Calculated properties

## MgV4Ir5 (space group P4/mmm)
r²SCAN results
resistivity × MFP, worst axis: 14.8 ×10⁻¹⁶ Ω m²
spin polarization of the current: -1 %

## ReP2H8Br6 (space group Fm-3m)
r2SCAN+rVV10 results
conduction-band effective mass: 2.70 m_0

## TiTaNiGe5 (space group P4/mmm)
SevenNet-0 (machine-learned potential) results
remark: without LO-TO splitting
highest-frequency Γ mode without LO–TO splitting: 258 cm-1

## Ba2InReO6 (space group Fm-3m)
r²SCAN results
average spin moment per Re atom including induced moments: 1.98 Bohr magnetons

## Ni6Zn2B (space group Fm-3m)
r²SCAN results
magnetic moment per atom: 0.05 Bohr magnetons per atom

## Rb3PrTm2Se6 (space group C2/m)
r2SCAN+rVV10 results
mean atoms-in-molecules (AIM) basin volume for Rb: 28.1 Å^3
mean atoms-in-molecules (AIM) basin volume for Pr: 20.6 Å^3
mean atoms-in-molecules (AIM) basin volume for Tm: 15.5 Å^3
mean atoms-in-molecules (AIM) basin volume for Se: 38.1 Å^3

## Nb3Mo3SnSi (space group R3)
r²SCAN results
bare conduction-electron plasma energy Ep: 3.00 eV
lowest plasmon energy: 20.36 eV
fraction of incident sunlight absorbed by an opaque specimen: 38 %
T_vis of a 10 nm film: 14 %
spectral extent of optical hyperbolicity: 0.00 eV
⟨ε2^inter⟩ (800–2500 nm): 54

## Ba2ZnN2 (space group I4/mmm), Ba vacancy (VBa)
r2SCAN with HSE06 band edges results
remark: further charges may be stable
spectral width of the emission at T = 300 K (h⁺ capture, initial q = +1): 0.41 eV

## Ti6O (0001)/FeBO3 (0001) interface
r2SCAN+rVV10 results
remark: this method failed a lab check: work of separation
work per unit area to separate the interface into two free surfaces: 3.51 J/m^2

## Ag3AsS4 (space group Pmn21), -1% biaxial strain in the (100) plane
HSE06 results
a-axis length: 8.002 angstrom
cell parameter along the b axis: 6.920 angstrom
cell length c: 6.589 angstrom
density: 4.795 g/cm^3
mean NN distance: 2.313 angstrom
minimum distance from Ag to its nearest neighbors: 2.528 angstrom
experimental value: Ag3AsS4 (Pmn21): a = 7.801, b = 6.973, c = 6.567 Å (diffraction, on the paper's own axes)

## NiTcBr6 (space group P-31m)
r2SCAN+U+rVV10 results
conduction-band effective mass: 3.20 m_0

## ZnS2O6F2 (space group P-3)
r2SCAN and r2SCAN+rVV10 results
ε(0): 4.7

## Mg2ZnN2 (space group I4/mmm), 600 K
r²SCAN results
κL ∥ a (within one 100 nm grain): 5.8 W/mK
κL along b in a single 100 nm grain: 5.8 W/mK
intragrain lattice thermal conductivity along c for a grain size of 100 nm: 6.8 W/mK

## platinum disulphide (space group P6_3mc), 300 K
r2SCAN+rVV10 results
κ_lat: 96 W/mK
isotopically pure lattice thermal conductivity: 99 W/mK
lattice thermal conductivity κL for 100 nm grains: 28 W/mK
lattice thermal diffusivity: 51 mm²/s
constant-volume heat capacity: 1.88 MJ/(m³ K)
specific-heat-weighted anharmonic phonon linewidth in percent of frequency: 0.23
experimental value: PtS2 (P-3m1): thermal conductivity 85.6 W/(m K) (film, 4 nm, in the basal plane, 295 K, optothermal Raman)

## Cs2LiMoCl6 (space group R-3m)
r2SCAN+U+rVV10 shifted to the HSE06 gap results
static index of refraction (electronic only): 1.84
electronic part of the relative permittivity (εel): 3.37
RI at 589 nm: 1.88
double refraction at long wavelengths: 0.009
Δn(589 nm): 0.011
Abbe number Vd: 29

## BaRuV2O8 (space group P-3m1), Ta substituting for V, 1 in 6
vdW-DF-cx results
DOS within ~0.4 eV of EF: 0.312 states/eV per atom
spin polarization around the Fermi energy: -67.21 %
net magnetic moment of the simulation cell (spin only): 5.881 Bohr magnetons
largest local magnetic moment (spin contribution): 1.228 Bohr magnetons